Computed values

Task: estimate the r²SCAN result for monoclinic FeAs4 in No. 12 (T = 600 K).
Answer: single-grain lattice thermal conductivity κ_l (a axis, 100 nm grain) 7.9 W/(m·K), κ_L along b in a single 100 nm grain 9.3 W/(m·K) and κ_L along c in a single 100 nm grain 6.3 W/(m·K)

Measurements on GaAlO3 (alloy, R-3c) find a band gap of 6.45 eV (film, XPS energy-loss onset).
Q: What does r²SCAN give for monoclinic GaAlO3 in No. 8?
A: The calculated electronic band gap is 3.79 eV.

Q: What does r²SCAN give for monoclinic Y2ScIr2 in No. 12?
A: The Fermi-level density of states is 0.49 per eV per atom.

Task: estimate the PET-OMAD-S (machine-learned potential) result for rhombohedral TaTiMoP3 in No. 146.
Answer: incompressibility 185 GPa

Q: What does r²SCAN+SOC give for tetragonal HfNbNi14 in No. 123?
A: The E_MAE is 0.039 meV per magnetic atom, the hardness parameter κ is 1.16, the upper bound on (BH)_max is 25 kJ/m³ and the magnetic polarization J (spin only) is 0.36 T.

Q: What does LDA give for TiMoTaC3 in P3m1?
A: The DOS near E_F (about ±0.2 eV) is 0.406 states/eV per atom.

Task: estimate the r²SCAN result for trigonal SrRhOsO6 in No. 149.
Answer: largest local spin moment inside an integration sphere 0.48 μB

Task: estimate the r²SCAN result for the 119Sn Mössbauer spectrum of tetragonal Zn2In2Sn in No. 127.
Answer: Sn isomer shift δ (vs. CaSnO3 or SnO2) 2.60 mm/s, quadrupole splitting (QS) at the Sn site -0.48 mm/s, V_zz at the Sn nucleus 5.74 ×10²¹ V/m² and quadrupole asymmetry parameter for tin 0.00

Task: estimate the r²SCAN result for rhombohedral ordered Y2Mg0.5Zn0.5Ru in No. 166 (remark: metallic, and in good metals electrons carry most of the heat).
Answer: bulk/shear modulus ratio 2.95, speed of longitudinal sound waves 4.44 km/s, sound velocity v_T (shear mode) 2.15 km/s, average elastic wave velocity v_m 2.41 km/s, Debye temperature θ_D 258 K and κ_min 0.63 W/(m·K)

Task: estimate the r²SCAN result for SrAgZnAl2 in Imm2.
Answer: CIE 1976 lightness 80, CIE a* 4, b* (CIELAB color) 5 and CIE 1976 a,b chroma 6

Q: What does r²SCAN shifted to the HSE06 gap give for orthorhombic Mg2BN2Cl in No. 61?
A: The static index of refraction (electronic only) is 1.82, the ε_∞ is 3.30, the n at 589 nm is 1.85, the zero-frequency electronic birefringence Δn(0) is 0.078, the optical birefringence at 589 nm is 0.082 and the Abbe number is 41.

Task: estimate the r²SCAN+SOC result for rhombohedral RbNa2InBr6 in No. 146.
Answer: valence-band spin splitting 31 meV, linear spin-splitting coefficient for holes 0.14 eV Å and energy separation of the spin-split conduction bands 0.00 meV